Q: What does DFT-PBEsol give for rhombohedral Ca2LaAl9 (R-3m, rhombohedral)?
A: The elastic stiffness coefficient c33 is 134.6 GPa, the elastic stiffness coefficient c44 is 39.08 GPa, the νH is 0.245, the longitudinal wave velocity of the polycrystalline aggregate is 6.215 km/s, the transverse wave speed cT in a polycrystalline solid is 3.613 km/s and the Debye temperature from elastic constants is 438.4 K.

Q: What does BLYP give for rhombohedral LaAlO3?
A: The elastic stiffness coefficient c33 is 340 GPa, the elastic stiffness coefficient c44 is 102 GPa and the elastic stiffness coefficient c66 is 102 GPa.
Measurements on LaAlO3 (R-3c) find a C33 of 411 GPa (Brillouin scattering and ultrasound), a C44 of 121 GPa (Brillouin scattering and ultrasound) and a C66 of 93 GPa (Brillouin scattering and ultrasound).

Q: What does r2SCAN+rVV10 give for beta-FeB (Pnma)?
A: The elastic stiffness coefficient c33 is 470 GPa, the elastic stiffness coefficient c44 is 194 GPa and the elastic stiffness coefficient c66 is 200 GPa.

Task: estimate the hybrid DFT (HSE06) result for rhombohedral MgSc4Ag2Zn (R-3m, rhombohedral).
Answer: elastic stiffness coefficient c33 151.4 GPa, elastic stiffness coefficient c44 31.93 GPa, νH 0.275, longitudinal wave velocity of the polycrystalline aggregate 5.043 km/s, transverse wave speed cT in a polycrystalline solid 2.810 km/s and Debye temperature from elastic constants 340.2 K